First-principles data

Within SevenNet-l3i5 (machine-learned potential), Nb5Fe (space group P4/mmm) is found to have a formation enthalpy of 0.01 eV/atom.
The (001) surface of MgSe2O5 (space group Pbcn) (Se termination above O) was studied in r²SCAN, where its Se surface-atom displacement along the outward normal, referenced to the slab center equals -0.01 Å.
Within r2SCAN+rVV10, C13H15Cl4NO4 (space group P21) is found to have a minimum hydrogen–nitrogen bond distance d_min of 1.04 Å, a minimum carbon–hydrogen bond distance d_min of 1.08 Å, a minimum carbon–oxygen bond distance d_min of 1.21 Å, a closest C–C contact distance of 1.39 Å, a minimum carbon–nitrogen bond distance d_min of 1.51 Å and a minimum carbon–chlorine bond distance d_min of 1.71 Å.
Within r²SCAN, the (111) surface of Sc3ZnN (space group Pm-3m) (a half-occupied layer of N termination above Sc3Zn) is found to have a specific surface energy of 2.05 J m-2.
In2AsN (space group I-42d) was studied in r2SCAN+rVV10, where its formation enthalpy equals -0.15 eV/atom.
Within r²SCAN, V5GeSi2 (space group I4/mcm) is found to have a ħω_p (intraband, unscreened) of 3.06 eV, a lowest plasmon excitation energy of 20.58 eV, a solar-weighted absorptance of an optically thick sample of 42 %, a visible transmittance T_vis at a film thickness of 10 nm of 24 %, a hyperbolic bandwidth of 0.00 eV and an avg. Im ε_inter for λ from 800 to 2500 nm of 43.
Within HSE06+D3, C5BCl2MnO5 (space group Fdd2) is found to have a distance from O to its farthest first-shell neighbor of 1.143 Å.
C4H6N2O4 (space group P-1) (external pressure of 1 GPa) was studied in HSE06+D3(BJ), where its calculated direct band gap equals 4.763 eV and its mh* (harmonic average over directions) equals 4.037 m_e.
Within HSE06, hydrogen in an interstitial position (H_i) in BiZn2VO6 (space group P-1) is found to have a charge-state transition level (+/0) referenced to the VBM of 2.92 eV and a donor ionization energy (+/0) of 1.12 eV.
Within r2SCAN+rVV10, La2NiSb (space group Pnma) is found to have a modulus of rigidity of 31 GPa and an E of 78 GPa.
Within PET-OMat-S+D3(BJ) (machine-learned potential), In7As4Sb3 (space group R3m) is found to have an atomic volume of 31.3 Å³/atom.
Pu3O4Te (space group P4/mmm) was studied in r²SCAN, where its Wulff shape elongation equals 1, its ECS flatness equals 1.48, its weighted surface energy γ̄ (Wulff shape) equals 0.755 J m-2 and its formation energy ΔEf for a 5 nm crystallite equals -3.071 eV/atom.
La6PTe5 (space group C2/m) was studied in r2SCAN+rVV10, where its minimum lanthanum–phosphorus bond distance d_min equals 2.95 Å and its minimum lanthanum–tellurium bond distance d_min equals 3.21 Å.
Hydrogen in an interstitial position (H_i) in Cd4Te3Se (space group Pmm2) was studied in r2SCAN+rVV10 with HSE06 band edges, where its charge-state transition level (+/-) referenced to the VBM equals 1.07 eV and its charge-state transition level (+/-) under the CBM equals 0.32 eV.
Na3WO4Cl (space group P4/nmm) was studied in r²SCAN, where its highest phonon frequency ω_max equals 947 cm-1, its ⟨ωph⟩ equals 294 cm-1, its Debye temperature θD from the average phonon frequency equals 564 K, its width of the largest phonon bandgap equals 436 cm-1, its zero-point energy equals 54.7 meV atom⁻¹ and its specific isochoric heat capacity cv at T = 298 K equals 0.524 J g⁻¹ K⁻¹.
ZnCoO2 (space group Pmmm) was studied in AM05, where its largest atomic spin magnetic moment equals 2.350 μB.
Within PBEsol, MnVFeSi (space group Pmm2) (superlattice period 4 + 4) (remark: doubtful) is found to have a net magnetic moment μ of 0.48 μB/atom.
Within G0W0+BSE, wolframite-type MgWO4 is found to have a lowest direct exciton binding energy of 1.114 eV, a lowest optically allowed excitonic transition energy of 4.501 eV and a n(589 nm) with excitonic effects of 2.137. Experiment gives MgWO4 (P2/c) a refractive index of 1.988 (at 633 nm, least principal value, prism coupler).
Ca2LaPt3 (space group Cmmm) was studied in r²SCAN, where its lightness (L*) equals 81, its CIE 1976 a* coordinate equals -2, its CIE b* equals 10 and its chroma in the CIE L*a*b* colour space equals 10.
Within r2SCAN+rVV10, Sr2ZnAsP (space group Cmc21) is found to have a me* along c of 0.20 m_e, a conduction-band effective mass along a of 0.23 m_e and a b-axis electron effective mass of 0.28 m_e.
Within r2SCAN with spin–orbit coupling, Ag2CuAsO4 (space group P1) (remark: The undoped crystal's own electrons and holes change the coefficient by 10 μV/K or more up to 10¹⁸ per cm³ at 300 K, up to 10²⁰ at 600 K and up to 10²¹ at 900 K, and the second set's often at heavier doping and lower temperature too. Those values, of which some even have their sign reversed, hang on the gap, and on giving electrons and holes the same relaxation time. r2SCAN usually makes a gap too narrow. HSE06 gives these bands a gap of 1.07 eV) is found to have an electrical conductivity per relaxation time σ/τ of the undoped material at 300 K of 0.010 ×10¹⁸ per Ω m s, an electrical conductivity per relaxation time σ/τ of the undoped material at 600 K of 0.56 ×10¹⁸ per Ω m s and an electrical conductivity per relaxation time σ/τ of the undoped material at 900 K of 2.6 ×10¹⁸ per Ω m s.
Within r²SCAN, Ba2AgZn4Si3 (space group P-4m2) is found to have an electric field gradient (EFG) Vzz at barium nuclei of 3.69 ×10²¹ V/m², a ηQ(Ba) of 0.69, a Ba quadrupolar coupling constant CQ (absolute value) of 21.1 MHz, a highest nuclear quadrupole resonance frequency of barium of 11.3 MHz, an electric field gradient (EFG) Vzz at silver nuclei of 10.1 ×10²¹ V/m² and a ηQ(Ag) of 0.00.
Ba(O2)3 (space group Pbca) was studied in r²SCAN (remark: has imaginary modes; may be too low, without LO-TO splitting), where its highest phonon frequency ω_max equals 1394 cm-1.
Within rVV10, Ti2NbMoSe8 (space group Cm) ((100) biaxial strain, ε = +1.5%) is found to have a net magnetic moment μ of 0.08 μB/atom.
Within r2SCAN+U+rVV10, YCrF6 (space group C2/m) is found to have a ΘCW of -0.82 K.
Within PBEsol, HgTe (space group P42/mnm) is found to have an ω_max(Γ) of the simulation cell of 138.8 cm-1.
Within r²SCAN, NaInZrF6 (space group P312) is found to have an atomic volume of 18.4 Å³/atom.
CaTaSbO6 (space group P-31c) (at a temperature of 600 K) was studied in r²SCAN, where its κL along a in a single 100 nm grain equals 3.1 W/(m K), its lattice contribution to the thermal conductivity along b within one grain of size 100 nm equals 3.1 W/(m K) and its κL ∥ c (within one 100 nm grain) equals 1.4 W/(m K).
Within r²SCAN, NbVW (space group Cmme) is found to have a V quadrupolar coupling constant CQ (absolute value) of 0.514 MHz, a highest nuclear quadrupole resonance frequency of vanadium of 0.109 MHz, an electric field gradient (EFG) Vzz at tungsten nuclei of 10.8 ×10²¹ V/m² and a ηQ(W) of 0.82.
Holes in Sc4SeS5 (space group C2/m) was studied in r2SCAN with spin–orbit coupling (remark: The undoped crystal's own electrons and holes change the coefficient by 10 μV/K or more up to 10¹⁹ per cm³ at 600 K and up to 10²⁰ at 900 K, and the second set's often at heavier doping and lower temperature too. Those values, of which some even have their sign reversed, hang on the gap, and on giving electrons and holes the same relaxation time. r2SCAN usually makes a gap too narrow. HSE06 gives these bands a gap of 0.95 eV), where its maximum power factor per unit relaxation time (PF/τ) at 300 K equals 9.4 ×10¹⁰ W/(m K² s), its maximum power factor per unit relaxation time (PF/τ) at 600 K equals 23 ×10¹⁰ W/(m K² s) and its maximum power factor per unit relaxation time (PF/τ) at 900 K equals 36 ×10¹⁰ W/(m K² s).
Within r2SCAN with spin–orbit coupling, Tl2Ag2ZrSe4 (space group C2/m) is found to have a r2SCAN Eg w/ SOC of 0.58 eV.
Sc2FeIr9 (space group P4/mmm) was studied in r²SCAN, where its minimum iron–iridium bond distance d_min equals 2.67 Å, its closest Ir–Ir contact distance equals 2.67 Å and its minimum scandium–iridium bond distance d_min equals 2.74 Å.